Computed values

r2SCAN gives YZr3Zn8 in P3m1 a field gradient Vzz (Y) of 0.90 ×10²¹ V/m² and a field gradient's asymmetry (Y) of 0.00.
r2SCAN gives Sr2(CN2)Cl2 in C2/m (at 600 K) a cubic forces at classical thermal displacements percent of harmonic of 23.
r2SCAN gives tetragonal C1 Hf2 In1 Sc1 in P4/mmm a states at the Fermi level of 0.43 per eV per atom.
Tersoff (force field) gives hexagonal ordered Si0.5Ge0.5 in P-6m2 (+3.6% shear deformation between [0001] and [11-20]) a lowest optical phonon at the zone centre (negative if imaginary) of 83.65 cm⁻¹.
r2SCAN+rVV10 gives orthorhombic C3H5KN2O5 in Pnnm a calculated least direct gap of 3.57 eV.
r2SCAN gives YSc3O6 in P21/m a vibrational free energy (50 K) of 67 meV/atom, a vibrational free energy (100 K) of 66 meV/atom, a vibrational free energy (200 K) of 59 meV/atom, a vibrational free energy (298 K) of 46 meV/atom, a vibrational free energy (600 K) of -33 meV/atom and a vibrational free energy (1000 K) of -193 meV/atom.
HSE06 predicts that tetragonal B1 Ca1 N1 Pd1(100) surface in P4/nmm (13.1 Å slab) has a calculated smallest direct gap of 0.398 eV.
r2SCAN+SOC predicts that orthorhombic Ba1 F4 V1 in Cmcm has an orbital moments (spins along c, V) of -0.025 μB.
r2SCAN+U predicts that rhombohedral B2 Ce1 Cr1 O6 in R-3 (T = 300 K) has a median free path (heat carriers) of 36 nm, a median speed (heat carriers) of 3.4 km/s and a median lifetime (heat carriers) of 11 ps.
LDA gives Ti2PBi in P63/mmc a bulk modulus of 124 GPa.
r2SCAN+rVV10 with HSE06 band edges gives P-3m1 CaZn2As2(10-11) on Pmn21 Ag3PS4(010) a valence offset (film less substrate) of 1.27 eV and a conduction offset (film less substrate) of 0.18 eV.
r2SCAN gives triclinic Cd1 Mg2 S2 Se4 Zn3 in P1 (ε_biax = -3% in the (100) plane) a lowest optical phonon at the zone centre (negative if imaginary) of 49.59 cm⁻¹.
As measured, V3Si (Pm-3n) has a volume of 13.03 Å³/atom (diffraction). r2SCAN predicts that cubic trivanadium silicide has a volume of 13 Å³/atom.
r2SCAN gives orthorhombic Ca1 Ir1 Si2 in Cmcm a resistivity times mean free path along worst axis of 27.4 ×10⁻¹⁶ Ω m².
r2SCAN gives Sr2Pd3ZnGa4 in P-4m2 a shear modulus of 20.7 GPa, a Young's modulus of 57.2 GPa, a Poisson ratio of 0.38, a density of 6.95 g/cm³, a hydrostatic bulk modulus of 80.4 GPa and a universal anisotropy index of 0.99.
r2SCAN+rVV10 predicts that monoclinic Au1 Pd2 Te4 in C2/m has an absorption of a small sphere in water (400 to 700 nm) of 24 μm²/μm³ and an absorption of a small sphere in water (700 to 1350 nm) of 3.5 μm²/μm³.